DFT results

In the lab, BaPdF4 (KBrF4 type, I4/mcm) shows a density of 5.17 g/cm³ (pycnometry). r2SCAN+rVV10 gives orthorhombic BaPdF4 in Cmc21, No. 36 a crystallographic density Dx of 5.55 g cm⁻³, an energy above the lowest-energy combination of other phases of 6 meV atom⁻¹ and a cohesive energy of 4.53 eV per atom. Experimentally, PVO4 (Cmcm) has a volume of 10.65 Å³/atom (diffraction). DFT (PBEsol) predicts that CrVO4-type PVO4 in Cmcm, No. 63 has a cell volume per atom of 10.6 Å³ per atom. r2SCAN meta-GGA predicts that LaYIn2O6 in P3m1 (at 9 GPa) has a volume change of -5.493 %. r2SCAN meta-GGA predicts that tetragonal Zr6NiSi2 in I4/m, No. 87 has a crystallographic density Dx of 6.38 g cm⁻³, an energy above the lowest-energy combination of other phases of 43 meV atom⁻¹, a cohesive energy of 5.96 eV per atom and a N(EF) of 0.91 per eV per atom. PET-OMAD-S (machine-learned potential) predicts that trigonal ordered In0.5Al0.5P in P3m1, No. 156 has a polycrystalline shear modulus in the Voigt-Reuss-Hill approximation of 34.19 GPa, an E_Hill of 88.70 GPa, a single-crystal elastic constant C11 of 120.0 GPa, a single-crystal elastic constant C12 of 54.25 GPa, a single-crystal elastic constant C13 of 40.27 GPa and a single-crystal elastic constant C33 of 146.9 GPa. a calculation of effective masses (r2SCAN on HSE06's structure, without spin-orbit coupling) predicts that trigonal AgLu2CuSe4 in P3m1, No. 156 has a maximum eigenvalue of the hole effective-mass tensor of 1.564 m0 and an energy separation to the next band at the valence band maximum of 0.00 eV. r2SCAN meta-GGA gives Na2Si3O7 in C2/c a crystallographic density Dx of 3.31 g cm⁻³, an energy above the lowest-energy combination of other phases of 62 meV atom⁻¹ and a cohesive energy of 5.74 eV per atom. r2SCAN+rVV10 predicts that rhombohedral Ba2EuO3 in R-3m, No. 166 has a crystallographic density Dx of 7.04 g cm⁻³, an energy above the lowest-energy combination of other phases of 22 meV atom⁻¹, a cohesive energy of 5.47 eV per atom and a N(EF) of 0.46 per eV per atom. HSE06 hybrid DFT predicts that Th3Zr2Pt5Sn5 in P3m1 has a theoretical minimum direct band gap of 0.49 eV. r2SCAN meta-GGA predicts that CsInF4 in P4/mbm has a high-frequency dielectric constant of 2.24, a minimum optical phonon frequency at q = 0 of -37 cm⁻¹ and a highest zone-centre vibrational frequency including the LO shift of 567 cm⁻¹. As measured, BN (P63mc) has a density of 3.48 g/cm³ (wurtzite, 300 K) and a = 2.55, c = 4.215 Å (wurtzite (B4), X-ray powder diffraction). DFT (PBEsol) gives w-BN in P63mc a crystallographic density Dx of 3.501 g cm⁻³, an average nearest-neighbour interatomic distance of 1.560 Å, a unit-cell edge length a of 2.542 Å, a c-axis lattice parameter of 4.205 Å and a shortest interatomic distance involving B of 1.560 Å. r2SCAN meta-GGA predicts that orthorhombic Sr4InGe3 in Imm2, No. 44 has a resistivity ρ at 300 K of 48.8 uOhm cm. DFT (PBE) gives triclinic NaCa3TaN4 in P-1, No. 2 a crystallographic density Dx of 4.31 g cm⁻³ and a cohesive energy of 5.02 eV per atom. Experiment gives NaYF4 (alloy, P-6) a formation enthalpy of -2311 kJ/mol (298 K, oxide melt solution calorimetry). r2SCAN meta-GGA gives NaYF4 in I41/amd a ΔEf of -3.99 eV per atom. Measurements on SiO2 (phase not stated) find a band gap of 9.0 eV (indirect). DFT (PBE) predicts that seifertite (SiO2) has a theoretical E_gap of 5.28 eV. r2SCAN+rVV10 predicts that tetragonal AgSO4 in I-4, No. 82 has a ΔEf of -1.03 eV per atom. r2SCAN+SOC gives rhombohedral HfVWC2 in R3m, No. 160 (remark: doubtful: it includes the strain energy of another functional's geometry) a ΔEf of -0.51 eV per atom. r2SCAN meta-GGA gives trigonal Cu3AlO2 in P-3m1, No. 164 a flat-surface absorptance averaged over the solar spectrum of 51 % and a principal plasma energy ratio ħω_p,mid/ħω_p,max of 1. r2SCAN+rVV10 predicts that CsAgTe in P4/nmm has a crystallographic density Dx of 5.88 g cm⁻³, an energy above the lowest-energy combination of other phases of 35 meV atom⁻¹ and a cohesive energy of 2.89 eV per atom. r2SCAN+rVV10 predicts that monoclinic AuI2 in P21/c, No. 14 has a ΔEf of -0.01 eV per atom. r2SCAN meta-GGA predicts that tetragonal ScTiRh5P2 in P4/mmm, No. 123 has a cell volume per atom of 14.4 Å³ per atom. r2SCAN+D4 predicts that cubic PH4Cl in F-43m, No. 216 has a cell volume per atom of 15.0 Å³ per atom. r2SCAN+rVV10 predicts that Rb2PbF6 in Fm-3m has a net magnetization of 0.00 μB per atom. r2SCAN meta-GGA predicts that tetragonal KBaAg2O4 in P4/mmm, No. 123 has a crystallographic density Dx of 5.90 g cm⁻³, an energy above the lowest-energy combination of other phases of 77 meV atom⁻¹, a cohesive energy of 3.62 eV per atom and a N(EF) of 0.29 per eV per atom.